Calculated properties

Neutral interstitial oxygen (Oᵢ) in AlInMgO₄ (#8) (28-atom cell) was studied in rev-vdW-DF2, where its calculated largest eigenvalue gap in the neighborhood of the Fermi level equals 2.123 eV and its calculated energy gap between occupied and unoccupied states equals 2.123 eV.
Within MN15, selenium incorporated on the tellurium sublattice (SeTe) (next to 3 Sb) in BiSb₃Te₃ (#12) (1 in 18) (remark: doubtful) is found to have a calculated largest eigenvalue gap in the neighborhood of the Fermi level of 0.784 eV and a calculated energy gap between occupied and unoccupied states of 0.784 eV.
Within r2SCAN meta-GGA, boron incorporated on the carbon sublattice (BC) (site 2 of 4) in sodium tricyanomethanide (#2) (3.12% B) is found to have a calculated largest eigenvalue gap in the neighborhood of the Fermi level of 3.422 eV and a calculated energy gap between occupied and unoccupied states of 0.503 eV.
Neutral interstitial magnesium (Mgᵢ) in F₅MgNi (#15) (28-atom cell) was studied in CAM-B3LYP (remark: not the ground state; doubtful), where its calculated largest eigenvalue gap in the neighborhood of the Fermi level equals 3.248 eV.
Within HSE06 hybrid DFT, GaInSb₂ (#6) is found to have a calculated largest eigenvalue gap in the neighborhood of the Fermi level of 0.273 eV and a calculated energy gap between occupied and unoccupied states of 0.273 eV. In the lab, Ga0.5In0.5Sb (alloy, F-43m) shows a band gap of 0.43 eV.
Nb substituting for Si (site 2 of 4) in SiO2 (P1) (25% Nb) was studied in evGW@r2SCAN (remark: doubtful), where its calculated largest eigenvalue gap in the neighborhood of the Fermi level equals 5.151 eV. As measured, SiO2 (P3221) has an optical gap of 8.5 eV (the onset of absorption, not the exciton's peak, at 80 K, by optical absorption, on a single crystal).
Within GGA-PBEsol, a neutral vacancy on the indium sublattice (VIn) (site 7 of 7) in AlAs₄In₇P₄ (#6) (32-atom cell) is found to have a calculated largest eigenvalue gap in the neighborhood of the Fermi level of 0.234 eV and a calculated energy gap between occupied and unoccupied states of 0.000 eV.
Al₆C₃N₂ (#166) was studied in HSE06 hybrid DFT (remark: doubtful), where its calculated largest eigenvalue gap in the neighborhood of the Fermi level equals 0.440 eV.
Arsenic incorporated on the sulfur sublattice (AsS) (site 2 of 3) in Mg₂Pb₄S₃Se₃ (#1) (1 in 6) was studied in HSE06 hybrid DFT, where its calculated largest eigenvalue gap in the neighborhood of the Fermi level equals 0.593 eV and its calculated energy gap between occupied and unoccupied states equals 0.000 eV.
Within HSEsol, a neutral vacancy on the cesium sublattice (VCs) (site 1 of 2) in CsF₄Fe (#129) (24-atom cell) (remark: not the ground state) is found to have a calculated largest eigenvalue gap in the neighborhood of the Fermi level of 2.577 eV, a calculated energy gap between occupied and unoccupied states of 0.000 eV, a cell spin magnetic moment of 19 Bohr magnetons and a maximum site-projected spin moment of 4.230 Bohr magnetons.
A neutral Se vacancy (next to 2 Pt and 1 Te) in a sheet of PtTeSe4 (36-atom cell) was studied in HSEsol (remark: doubtful), where its calculated largest eigenvalue gap in the neighborhood of the Fermi level equals 0.583 eV and its calculated energy gap between occupied and unoccupied states equals 0.583 eV.
Bismuth incorporated on the tellurium sublattice (BiTe) (next to 1 Hg and 3 Zn) in HgSTeZn (#3) (1 in 6) was studied in r2SCAN+D3(BJ), where its calculated largest eigenvalue gap in the neighborhood of the Fermi level equals 0.558 eV and its calculated energy gap between occupied and unoccupied states equals 0.000 eV.
K₂Se₃Sn (#2) was studied in N12-SX, where its calculated largest eigenvalue gap in the neighborhood of the Fermi level equals 2.720 eV and its calculated energy gap between occupied and unoccupied states equals 2.720 eV.
Within DFT-LDA, AsPSnZn (#24) is found to have a calculated largest eigenvalue gap in the neighborhood of the Fermi level of 0.269 eV and a calculated energy gap between occupied and unoccupied states of 0.269 eV.
Cadmium incorporated on the lithium sublattice (CdLi) in C₂LaLiN₄ (#11) (1 in 4) was studied in HSE06 hybrid DFT, where its calculated largest eigenvalue gap in the neighborhood of the Fermi level equals 3.131 eV and its calculated energy gap between occupied and unoccupied states equals 0.000 eV.
Within DD-r2SCANH, cesium incorporated on the barium sublattice (CsBa) (10-fold site) in Ba₄Br₆O (#186) (1 in 16) (remark: doubtful) is found to have a calculated largest eigenvalue gap in the neighborhood of the Fermi level of 3.940 eV.